Calculations on AlPtZrLi (F4̄3m) with r²SCAN yield a computed energy gap of 1.5 eV. Calculations on BiAuAs (P3m1) with r²SCAN yield a ⟨q_Bader⟩(Au) of -0.47 e, a ⟨q_Bader⟩(Bi) of 0.67 e and a ⟨q_Bader⟩(As) of -0.20 e. Calculations on InNd₃C (Pm3̄m) with r²SCAN yield a cell volume per atom of 27 Å³/atom. Measurements on it find a volume of 26.01 Å³/atom (diffraction). With r²SCAN, we obtain for amorphous Cu₂₃Mo₇₇ (remark: a learned potential made the glass; some cells are partly ordered) a Kubo-Greenwood resistivity at room temperature of 117 uOhm cm. Calculations on ZrSn2S2Se4 (P3m1) (+2.4% uniaxial strain along [0001], other dimensions held) with rVV10 yield a min. optical phonon freq. at Γ (imag. as negative) of 16.71 cm⁻¹. Calculations on CuHfGe₂ (P4/nmm) with r²SCAN yield a largest phonon frequency in the Brillouin zone of 253 cm⁻¹, an average phonon frequency of 155 cm⁻¹, an equivalent Debye temperature for the first phonon frequency moment of 298 K, a maximum phonon gap width Δω_max of 0 cm⁻¹, a zero-point energy of 28.9 meV per atom and a specific heat at constant volume at 298 K of 0.245 kJ/(kg K). With r²SCAN+rVV10, we obtain for Cu₂Pb₃I₈ (C2/m) a zz component of the Cu electric-field-gradient tensor in its principal axis system of 8.14 ×10²¹ V/m², a η_Q(Cu) of 0.00, a magnitude of the Cu quadrupole coupling constant of 43.3 MHz and a highest Cu NQR frequency of 21.7 MHz. Calculations on K4Cu3Br10 (I4/mmm) with r²SCAN+U+rVV10 yield an average Bader volume per K atom of 21.9 Å^3, an average Bader volume per Cu atom of 11.4 Å^3 and an average Bader volume per Br atom of 34.2 Å^3.